Computed values

DFT (r2SCAN) gives ScZr2Zn2 (space group P4/mbm) a magnetic moment per atom of 0.00 Bohr magnetons per atom. HSE06+D3 gives CsLaZnTe3 (space group No. 63) a magnetic moment per atom of 0.00 Bohr magnetons per atom. DFT (r2SCAN) predicts that CaBiOsO6 (space group No. 163) has a magnetic moment per atom of 0.11 Bohr magnetons per atom. DFT (r2SCAN) predicts that CrNi2Pd6 (space group No. 12) has a magnetic moment per atom of 0.07 Bohr magnetons per atom. DFT (r2SCAN) gives Ti6PtSb (space group No. 200) a magnetic moment per atom of 0.00 Bohr magnetons per atom. r2SCAN+U predicts that Sm2MnScO6 (space group No. 2) (remark: 4f moments left out) has a magnetic moment per atom of 0.00 Bohr magnetons per atom. PBEsol+SOC gives Mn2NiZn3 (space group P4/mmm) a magnetic moment per atom of 0.94 Bohr magnetons per atom. HISS gives Co3RuAg6Cu6 (space group Pm) (-0.5% uniaxial strain along [100]) a magnetic moment per atom of 0.50 Bohr magnetons per atom. DFT-PBEsol gives NbMnAl (space group No. 194) (spins ferromagnetic) a magnetic moment per atom of 0.66 Bohr magnetons per atom. DFT (r2SCAN) gives Laves phase U2Fe3Ge (space group P63/mmc) a magnetic moment per atom of 0.33 Bohr magnetons per atom. Measurements on U2Fe3Ge (P63/mmc) find a net moment of 0.15 μB/atom (roughly, at 10 K, by magnetisation measurements, on a single crystal). DFT (r2SCAN) gives Sc5Ta2B12 (space group C2/m) a magnetic moment per atom of 0.00 Bohr magnetons per atom. optB86b-vdW predicts that Co2Pt2IrAl (space group No. 99) has a magnetic moment per atom of 0.61 Bohr magnetons per atom.